amorphous As31Se58Te11
functional: r2SCAN+rVV10
remark: a learned potential made the glass
harmonic phonon specific heat at 500 K: 0.295 J/(g K)
harmonic phonon specific heat at 600 K: 0.297 J/(g K)

NiTiF6 [R-3]
functional: r2SCAN+U
second-order elastic constant C11: 59.0 GPa
second-order elastic constant C12: -21.9 GPa
second-order elastic constant C13: 21.9 GPa
second-order elastic constant C33: 94.1 GPa
second-order elastic constant C44: 50.9 GPa
second-order elastic constant C14: -23.6 GPa

WP2(010)/Ti8C5(01-15) interface
functional: r2SCAN+rVV10
work of separation (WoS): 3.00 J/m²
minimum distance across the interface d_min: 2.39 angstrom
ΔΦ (WP2 relative to Ti8C5): 1.19 eV

Ba5Al2Se8 [Cmce]
functional: r2SCAN+rVV10
number of electrons in occupied 5p states per Ba atom: 6.0
VBM-referenced center of mass of the occupied Ba 5p partial DOS: -12.42 eV
number of electrons in occupied 3p states per Al atom: 1.8
number of electrons in occupied 4p states per Se atom: 5.2
VBM-referenced center of mass of the occupied Se 4p partial DOS: -1.56 eV

C12H26Cl4N2O2Pt [P-1]
functional: r2SCAN+rVV10
absolute value of eQV_zz/h at the oxygen nucleus: 9.73 MHz
highest O NQR frequency: 2.83 MHz

RbMgNpTe3 [Cmcm]
functional: r2SCAN+rVV10
energy separation between the spin-up and spin-down valence band maxima: 1.05 eV
opposite-spin CBM relative to the overall CBM: 0.45 eV

CsMnTiOF5 [Imma]
functional: r2SCAN+U
hole effective mass along the b axis: 7.3 mₑ
mh* along a: 20 mₑ

NiPtS4 [C2/m]
functional: r2SCAN+rVV10
second-order elastic constant C44: 46.1 GPa
second-order elastic constant C55: 32.1 GPa
second-order elastic constant C66: 49.0 GPa
second-order elastic constant C15: -23.7 GPa
second-order elastic constant C25: -23.8 GPa
second-order elastic constant C35: -52.0 GPa

CsKZrS3 [C2/c]
functional: r2SCAN+rVV10
E_hull: 22 meV/atom
cohesive energy per atom: 4.56 eV per atom
crystallographic density Dx: 3.21 g/cm^3

PbSnO3 [R-3]
functional: DFT (PBEsol)
elastic stiffness coefficient c44: 17.86 GPa
Poisson's ratio (Voigt–Reuss–Hill average): 0.253
polycrystalline P-wave velocity: 3.075 km/s
S-wave velocity of the polycrystalline material: 1.770 km/s
Debye temperature derived from elastic moduli: 229.9 K

Bi2Sb2F15 [P1]
functional: HSE06 hybrid DFT
theoretical band gap Eg: 5.37 eV

Ta5N6 [P6_3/mcm], Cu in dilute solid solution
functional: r2SCAN meta-GGA
remark: it replaces Ta; with a chemical potential of -1.7 eV for the replaced atom
E_sol relative to the pure solute element: -0.10 eV

C6H7N3O2 [P21/c]
functional: r2SCAN+rVV10
number of electrons in occupied 2p states per C atom: 2.7
VBM-referenced center of mass of the occupied C 2p partial DOS: -5.26 eV
number of electrons in occupied 1s states per H atom: 0.6
VBM-referenced center of mass of the occupied H 1s partial DOS: -6.94 eV
number of electrons in occupied 2p states per O atom: 4.4
VBM-referenced center of mass of the occupied O 2p partial DOS: -3.86 eV

TaNb2C [P63/mmc]
functional: MACE-MPA-0 (machine-learned potential)
min. optical phonon freq. at Γ (imag. as negative): -27.72 1/cm

C15H10BrFO2S [P-1]
functional: r2SCAN+rVV10
electron effective mass at 27° from [111]: 2.4 mₑ
electron effective mass at 5° from [1−11]: 3.5 mₑ
electron effective mass at 25° from [10−1]: 12 mₑ

gamma-BiBO, Vac_B, site 4e at 0.32 0.66 0.79, in the growth that favours it most
functional: r2SCAN with HSE06 band edges
defect formation energy E^f for a mid-gap Fermi level: 2.57 eV

LiCaLaWO6 [P2_1]
functional: a hybrid's calculation of manganese's light (HSE06 ΔSCF on r2SCAN+U's structure, scaled to measurement)
Mn²⁺ photoluminescence (PL) energy: 2.01 eV

Sr2CrAmO6 [P2_1/c]
functional: r2SCAN+U shifted to the HSE06 gap
theoretical absorption onset relative to the band gap: 0.04 eV
optical absorption edge at 10 μm⁻¹ (direct transitions only): 1.94 eV
direct absorption coefficient at 589 nm: 22 per μm
ideal solar cell efficiency for a 0.5 μm thick absorber with direct absorption only: 25.2 %

TaNbON (75% Ta) [P2_1/c], statistically disordered mixed crystal
functional: r2SCAN meta-GGA
cell volume per atom: 10.7 A^3/atom

amorphous Si0.54Al0.26La0.14B0.06O0.795N0.65
functional: r2SCAN+rVV10
remark: a learned potential made the glass
average Born effective charge of Al: 2.75 e
average Born effective charge of B: 2.01 e
average Born effective charge of La: 3.97 e
average Born effective charge of N: -2.31 e
average Born effective charge of O: -2.00 e
average Born effective charge of Si: 3.17 e

InTaSe2 [P-6m2], neutral In vacancy, In-rich
functional: r2SCAN+rVV10
energy of formation: 0.24 eV

γ-Ge3N4 [Fd-3m]
functional: r2SCAN meta-GGA
crystallographic density Dx: 6.56 g/cm^3
cohesive energy per atom: 4.46 eV per atom
observed: density 6.57 g/cm³ (γ, spinel)

Fe3SiC [Cmcm]
functional: DFT (PBEsol)
bulk modulus B0: 247 GPa

La6Ru2Zn [C2/m]
functional: r2SCAN meta-GGA
formation enthalpy: -0.25 eV per atom